| compound | symmetry | system | theory | remark | result | experimental value |
|---|---|---|---|---|---|---|
| Ni5Si3 (nickel silicide) | No. 65 | - | PET-OMat-S (machine-learned potential) | without LO-TO splitting | highest zone-center phonon 439 cm-1 | - |
| intermetallic Gd2Au2Sn | No. 127 | (201) slab, Au termination above Gd | r2SCAN meta-GGA | - | moment within spheres of topmost atoms (Gd) 7.12 μB | - |
| GdFe4B | P6/mmm | - | r2SCAN meta-GGA | - | nearest neighbours (Fe–B) 2.11 Å; nearest neighbours (Fe–Fe) 2.50 Å; nearest neighbours (Gd–B) 2.94 Å; nearest neighbours (Gd–Fe) 2.94 Å | - |
| monoclinic HfO2 | No. 14 | pair made of Hf-site Ca and O-site N | r2SCAN meta-GGA | the host may rearrange around Ca_Hf–N_O(+5); Ca_Hf–N_O(+5) may not be converged; the host may rearrange around Ca_Hf(0); N_O(+5) may not be converged | binding energy (positive if they attract) (Ca_Hf(0) + N_O(+5) → Ca_Hf–N_O(+5)) 1.48 eV | - |
| GeSb2Te4 | R3m | interstitial Te | DD-RSH-CAM | further charges may be stable | transition level above valence band (0/-2) 0.07 eV; transition level below conduction band (0/-2) 0.26 eV | - |
| intermetallic AlTiZnGa | No. 47 | - | DFT (PBEsol) | - | Poisson's ratio (Hill average) 0.216; longitudinal speed of sound in a polycrystal 6.187 km/s; transverse speed of sound in a polycrystal 3.722 km/s; elastic Debye temperature 500.5 K | - |
| MgZnSe2 (magnesium zinc selenide) | No. 160 | - | r²SCAN+rVV10 | - | isochoric specific heat at 298 K 0.375 J/(g K) | - |
| CdTe (cadmium telluride) | - | Zn diffusing interstitially, q = +2 | r2SCAN meta-GGA | this method missed its lab check | migration barrier (in all three dimensions) 0.73 eV | - |
| Cs2H2S | No. 15 | - | WC | - | computed smallest direct gap 2.966 eV | - |
| InAs (indium arsenide) | No. 87 | - | DFT (PBEsol) | - | volume 22.9 Å³/atom | InAs (F-43m): volume = 27.79 Å³/atom (diffraction) |
| intermetallic Sc4AgNi2Hg | No. 166 | - | DFT-LDA | doubtful: it includes the strain energy of another functional's geometry | formation energy -0.41 eV/atom | - |
| Ti4Ru5Ga | P4/mmm | - | r2SCAN meta-GGA | - | unscreened plasma energy of free electrons 4.09 eV; least unscreened plasma energy over polarisations 2.87 eV; lowest plasmon 11.95 eV; sunlight absorbed by an opaque piece 44 %; daylight through a 10 nm film 11 %; width of hyperbolic range 0.00 eV | - |
| intermetallic Ti2IrAl5 | No. 12 | - | DFT (PBEsol) | - | volume 15.2 Å³/atom | - |
| CaPt2Si (calcium platinum silicide) | No. 180 | - | r2SCAN meta-GGA | - | formation energy -1.07 eV/atom | - |
| intermetallic YPt2In | No. 194 | - | DFT (PBEsol) | - | logarithmic mean energy of the phonons that couple 10.6 meV; London penetration depth without defects 50 nm; coherence length without defects 2163 nm; product of λ and the phonons' mean square energy 66 meV² | - |
| intermetallic Cd3TiRh4 | No. 123 | - | AM05 | - | density of states within about 0.2 eV of the Fermi level 0.457 states/eV per atom | - |